{"formula": "WN", "sg": "P6_3mc, #186", "case": "biaxially strained by +0.8% in the (0001) plane", "xc": "PET-OMAD-S (machine-learned potential)", "volume [Å³/atom]": 10, "experiment": "unstrained WN (P-6m2): volume = 10.23 Å³/atom (diffraction)"}
{"formula": "GdCrRuO6", "sg": "Cc", "xc": "r2SCAN+U", "volume [Å³/atom]": 12}